First-principles data

We ran r2SCAN shifted to the HSE06 gap on K2BaMo2O8 in R-3m and found that its absorption threshold for vertical transitions at α = 1 μm⁻¹ is 6.13 eV, its calculated blueshift of the absorption onset from the bandgap is 0.15 eV, its absorption threshold for vertical transitions at α = 10 μm⁻¹ is 6.15 eV, its absorption coefficient at 589 nm from direct transitions is 0.00 per μm and its theoretical maximum power conversion efficiency of a 0.5 μm thick solar cell from direct absorption is 0.0 %.
We ran r2SCAN on rhombohedral N2SmTb in R-3m (remark: 4f levels left out) and found that its convex hull distance ΔE_hull is 6 meV per atom and its ρ_calc is 9.01 g/cm³.
We ran r2SCAN+U on monoclinic BaCo2(PO4)2·H2O in C2 and found that its convex hull distance ΔE_hull is 6 meV per atom and its ρ_calc is 4.09 g/cm³.
When the (010) surface of Mn2B3 in Cmcm (ending in Mn over B) is calculated with r2SCAN, the vacuum work function is 3.83 eV.
When rhombohedral LaPSeSr in R3m ((0001) biaxial strain, ε = -0.8%) is calculated with MS2, the energy relative to the unstrained structure is 1.324 meV per atom and the average of the two in-plane principal stresses (tension taken as positive) is -0.881 GPa.
We ran r2SCAN on cubic Ge3O12Sb4 in I-43d and found that its compression modulus is 36 GPa.
We ran r2SCAN on rhombohedral Li3PrSe3 in R-3 and found that its atomic volume is 23.7 Å³/atom.
We ran r2SCAN on monoclinic Mo2O7Zn in P21 and found that its position of the strongest infrared absorption band is 795 cm-1, its absolute infrared intensity of the most intense band is 2926 km/mol, its total IR intensity is 8470 km/mol and its highest infrared-active longitudinal optical mode frequency is 996 cm-1.
When orthorhombic Au3LaSr in Cmcm is calculated with r2SCAN, the G-modulus is 19.7 GPa, the Young's modulus is 53.3 GPa, the transverse contraction ratio is 0.35, the ρ_calc is 10.1 g/cm³, the bulk modulus B is 58.0 GPa and the elastic anisotropy (universal index) is 0.85.
When monoclinic K2MnTe4U in P2/m is calculated with r2SCAN+rVV10, the calculated band gap is 0.00 eV.
When La3Ge in Pm-3m is calculated with PET-MAD-S 1.6 (machine-learned potential), the heat of formation is -0.39 eV per atom.
When cubic CoNi5Se8 in F-43m is calculated with r2SCAN, the mean atoms-in-molecules (AIM) basin volume for Ni is 11.3 Å³, the mean atoms-in-molecules (AIM) basin volume for Co is 13.7 Å³ and the mean atoms-in-molecules (AIM) basin volume for Se is 22.5 Å³.
When monoclinic AsCNa2NiO7 in P21/m is calculated with r2SCAN+U, the heat of formation is -1.61 eV per atom.
When alpha-BiNbO4 is calculated with B3LYP, the atomic volume is 14.6 Å³/atom. When BiNbO4 (Pnna) is measured, the volume is 13.83 Å³/atom (diffraction).
We ran r2SCAN on the (0001) surface of Pt2In3 in P-3m1 (ending in In over Pt) and found that its Δz of surface In (positive away from the slab center) is -0.03 Å.
We ran r2SCAN+U on triclinic Lu2MgO6W in P1 and found that its heat of formation is -3.09 eV per atom.
When monoclinic Ba3Cu2Sb4 in C2/m is calculated with r2SCAN+rVV10, the solar absorptance of an opaque sample is 55 %, the luminous transmittance T_lum for a 10 nm thin film is 39 %, the hyperbolic bandwidth is 0.00 eV and the interband ε_2 averaged over 800–2500 nm is 21.
We ran r2SCAN on tetragonal IrNi2Si in P4/mmm and found that its absolute value of the spin moment μ_S at the Ni site (SOC included) is 0.41 μB and its total spin magnetization with SOC is 0.80 μB per formula unit.
We ran r2SCAN on triclinic Hf3O8Zr in P1 and found that its mean electronic dielectric constant ε_∞ is 4.787 and its directionally averaged long-wavelength refractive index is 2.188.
When tetragonal AuPd2Y3 in P4/mmm is calculated with r2SCAN, the CIELAB lightness is 73, the a* is 9, the CIELAB b* is 20 and the C* (CIELAB color) is 22.
We ran r2SCAN on triclinic FeH14Si15 in P1 and found that its G-modulus is 38 GPa and its Young's modulus is 96 GPa.
When the ErSi/Si(111) contact, with Zn segregation is calculated with r2SCAN, the interface energy E_int is 0.89 J m-2.
When rhombohedral GaRhSr2 in R3m is calculated with optB86b-vdW, the atomic volume is 31.9 Å³/atom.
When trigonal As2BaHfO8 in P-3m1 (keeping the BaHfV2O8 lattice) is calculated with DD-r2SCANH, the calculated minimum direct band gap is 7.039 eV.